formula; symmetry; case; functional; remark; result; observed
herzenbergite (SSn); -; no spin; r2SCAN+rVV10; -; computed smallest direct gap 1.26 eV; SSn (alpha-SSn, orthorhombic Pnma): smallest direct gap 1.39 eV (single crystal, 27 K, spectroscopic ellipsometry)
BMg2Pd5Pt; I4mm; -; DFT-PBEsol; -; "density of states N(E) averaged over approximately EF ± 0.4 eV 0.521 states/eV per atom; ΔH_mix relative to Mg2Pt6B (Fm-3m) and Mg2Pd6B (Fm-3m) -7.675 meV/atom"; -
Ni2AuSn2; P3m1; at 3 GPa; WC; without LO-TO splitting; maximum zone-center phonon frequency (no LO-TO splitting) 263 cm^-1; -
CrMgS4Y; Imma; -; DFT (r2SCAN); -; energy separation to the next valence band of the same spin 0.00 eV; -